First-principles data

| crystal | space group | system | theory | remark | result | measured |
|---|---|---|---|---|---|---|
| monoclinic Hf(AsO4)F | C2/m | calculated at 600 K | DFT (r2SCAN) | - | lattice thermal conductivity along the a axis 2.7 W m-1 K-1; κ_L,b 2.4 W m-1 K-1; κ_L along c 2.4 W m-1 K-1 | - |
| monoclinic ZnTeO4 | C2/c | calculated at 600 K | DFT (r2SCAN) | - | κ_L 2.9 W m-1 K-1; k_L (no isotope scattering) 2.9 W m-1 K-1; lattice thermal conductivity κ_L for 100 nm grains 2.4 W m-1 K-1; phonon thermal diffusivity 1.0 mm²/s; volumetric heat capacity at constant volume 2.86 MJ/(m³ K); mode-heat-capacity-weighted average anharmonic linewidth as a percentage of frequency 5.2 | - |
| Tl2Hg3S4 | C2/c | at 300 K | r2SCAN+rVV10 | - | lattice thermal conductivity along the a axis 0.53 W m-1 K-1; κ_L,b 0.61 W m-1 K-1; κ_L along c 0.45 W m-1 K-1 | - |
| AlOCl | Pca21 | at 300 K | r2SCAN+rVV10 | - | κ_L 5.8 W m-1 K-1; k_L (no isotope scattering) 5.9 W m-1 K-1; lattice thermal conductivity κ_L for 100 nm grains 5.2 W m-1 K-1; phonon thermal diffusivity 3.5 mm²/s; volumetric heat capacity at constant volume 1.66 MJ/(m³ K); mode-heat-capacity-weighted average anharmonic linewidth as a percentage of frequency 2.4 | - |
| monoclinic Sr4AsPBr2 | P2/m | calculated at 600 K | r2SCAN+rVV10 | - | lattice thermal conductivity along the a axis 1.1 W m-1 K-1; κ_L,b 1.1 W m-1 K-1; κ_L along c 0.73 W m-1 K-1 | - |
| monoclinic Y4SnTe4 | C2/m | calculated at 600 K | r2SCAN+rVV10 | metallic, and in good metals electrons carry most of the heat; the lattice part leaves out scattering by electrons, so may be too high | κ_L 2.3 W m-1 K-1; k_L (no isotope scattering) 2.3 W m-1 K-1; lattice thermal conductivity κ_L for 100 nm grains 1.7 W m-1 K-1; phonon thermal diffusivity 1.8 mm²/s; volumetric heat capacity at constant volume 1.26 MJ/(m³ K); mode-heat-capacity-weighted average anharmonic linewidth as a percentage of frequency 1.8 | - |
| monoclinic CuSeO4 | P21/m | calculated at 600 K | DFT (r2SCAN) | - | lattice thermal conductivity along the a axis 2.4 W m-1 K-1; κ_L,b 1.6 W m-1 K-1; κ_L along c 1.3 W m-1 K-1 | - |
| MnGaNbO6 | P42nm | at 300 K | r2SCAN+U | - | κ_L 8.8 W m-1 K-1; k_L (no isotope scattering) 8.8 W m-1 K-1; lattice thermal conductivity κ_L for 100 nm grains 6.0 W m-1 K-1; phonon thermal diffusivity 3.0 mm²/s; volumetric heat capacity at constant volume 2.95 MJ/(m³ K); mode-heat-capacity-weighted average anharmonic linewidth as a percentage of frequency 2.3 | - |
| rhombohedral Ba4Nb2WO12 | R3m | calculated at 600 K | DFT (r2SCAN) | - | κ_L 1.5 W m-1 K-1; k_L (no isotope scattering) 1.5 W m-1 K-1; lattice thermal conductivity κ_L for 100 nm grains 1.4 W m-1 K-1; phonon thermal diffusivity 0.55 mm²/s; volumetric heat capacity at constant volume 2.71 MJ/(m³ K); mode-heat-capacity-weighted average anharmonic linewidth as a percentage of frequency 7.8 | - |
| Ag2Mn2AlS6 | C2/m | at 300 K | DFT (r2SCAN) | metallic, and in good metals electrons carry most of the heat; the lattice part leaves out scattering by electrons, so may be too high | κ_L 1.2 W m-1 K-1; k_L (no isotope scattering) 1.2 W m-1 K-1; lattice thermal conductivity κ_L for 100 nm grains 1.2 W m-1 K-1; phonon thermal diffusivity 0.59 mm²/s; volumetric heat capacity at constant volume 2.05 MJ/(m³ K); mode-heat-capacity-weighted average anharmonic linewidth as a percentage of frequency 7.6 | - |
| Sr2MnHfO6 | I4/m | at 600 K | r2SCAN+U | - | lattice thermal conductivity along the a axis 2.2 W m-1 K-1; κ_L,b 2.2 W m-1 K-1; κ_L along c 2.5 W m-1 K-1 | - |
| monoclinic CuBSe2 | C2/m | calculated at 300 K | DFT (r2SCAN) | metallic, and in good metals electrons carry most of the heat; the lattice part leaves out scattering by electrons, so may be too high | κ_L 2.0 W m-1 K-1; k_L (no isotope scattering) 2.1 W m-1 K-1; lattice thermal conductivity κ_L for 100 nm grains 1.6 W m-1 K-1; phonon thermal diffusivity 1.0 mm²/s; volumetric heat capacity at constant volume 1.89 MJ/(m³ K) | - |
| Mg2ZnP2 | P3m1 | at 300 K | DFT (r2SCAN) | - | lattice thermal conductivity along the a axis 2.3 W m-1 K-1; κ_L,b 2.3 W m-1 K-1; κ_L along c 1.4 W m-1 K-1 | - |
| monoclinic Ba6Te5Se | C2/m | calculated at 300 K | r2SCAN+rVV10 | - | lattice thermal conductivity along the a axis 5.0 W m-1 K-1; κ_L,b 4.4 W m-1 K-1; κ_L along c 5.0 W m-1 K-1 | - |
| trigonal Rb2ZrAs2S6 | P-3 | calculated at 300 K | r2SCAN+rVV10 | - | κ_L 1.1 W m-1 K-1; k_L (no isotope scattering) 1.1 W m-1 K-1; lattice thermal conductivity κ_L for 100 nm grains 0.92 W m-1 K-1; phonon thermal diffusivity 0.76 mm²/s; volumetric heat capacity at constant volume 1.42 MJ/(m³ K); mode-heat-capacity-weighted average anharmonic linewidth as a percentage of frequency 3.7 | - |
| monoclinic LiLaO2 | P21/c | calculated at 300 K | DFT (r2SCAN) | - | κ_L 2.6 W m-1 K-1; k_L (no isotope scattering) 2.7 W m-1 K-1; lattice thermal conductivity κ_L for 100 nm grains 2.1 W m-1 K-1; phonon thermal diffusivity 1.0 mm²/s; volumetric heat capacity at constant volume 2.60 MJ/(m³ K); mode-heat-capacity-weighted average anharmonic linewidth as a percentage of frequency 6.5 | - |
| tetragonal MnInAlTe4 | I-4 | calculated at 300 K | r2SCAN+rVV10 | - | lattice thermal conductivity along the a axis 3.1 W m-1 K-1; κ_L,b 3.1 W m-1 K-1; κ_L along c 4.4 W m-1 K-1 | - |
| tetragonal AgCuHgSiSe4 | I-4 | calculated at 300 K | DFT (r2SCAN) | - | κ_L 0.63 W m-1 K-1; k_L (no isotope scattering) 0.64 W m-1 K-1; lattice thermal conductivity κ_L for 100 nm grains 0.51 W m-1 K-1; phonon thermal diffusivity 0.39 mm²/s; volumetric heat capacity at constant volume 1.62 MJ/(m³ K); mode-heat-capacity-weighted average anharmonic linewidth as a percentage of frequency 5.3 | - |
| monoclinic LiYO2 | P21/c | calculated at 600 K | DFT (r2SCAN) | - | lattice thermal conductivity along the a axis 3.8 W m-1 K-1; κ_L,b 3.5 W m-1 K-1; κ_L along c 3.3 W m-1 K-1 | - |
| Y2SiO5 | P21/c | at 300 K | DFT (r2SCAN) | - | κ_L 2.6 W m-1 K-1; k_L (no isotope scattering) 2.6 W m-1 K-1; lattice thermal conductivity κ_L for 100 nm grains 2.3 W m-1 K-1; phonon thermal diffusivity 1.1 mm²/s; volumetric heat capacity at constant volume 2.40 MJ/(m³ K); mode-heat-capacity-weighted average anharmonic linewidth as a percentage of frequency 2.5 | Y2SiO5 (C2/c): thermal conductivity 4.4 W/(m K) (295 K) |
| tetragonal CsTiF4 | P4/nmm | calculated at 300 K | r2SCAN+U | - | lattice thermal conductivity along the a axis 1.6 W m-1 K-1; κ_L,b 1.6 W m-1 K-1; κ_L along c 0.65 W m-1 K-1 | - |
| orthorhombic Sr4GaRuO8 | Cmmm | calculated at 300 K | DFT (r2SCAN) | - | lattice thermal conductivity along the a axis 4.8 W m-1 K-1; κ_L,b 4.3 W m-1 K-1; κ_L along c 4.8 W m-1 K-1 | - |
| Ba2SrB2S6 | C2/m | at 300 K | r2SCAN+rVV10 | - | κ_L 1.1 W m-1 K-1; k_L (no isotope scattering) 1.1 W m-1 K-1; lattice thermal conductivity κ_L for 100 nm grains 0.85 W m-1 K-1; phonon thermal diffusivity 0.78 mm²/s; volumetric heat capacity at constant volume 1.41 MJ/(m³ K); mode-heat-capacity-weighted average anharmonic linewidth as a percentage of frequency 4.7 | - |
| CdBeSe2 | Pmc21 | at 600 K | DFT (r2SCAN) | - | lattice thermal conductivity along the a axis 4.4 W m-1 K-1; κ_L,b 3.2 W m-1 K-1; κ_L along c 3.4 W m-1 K-1 | - |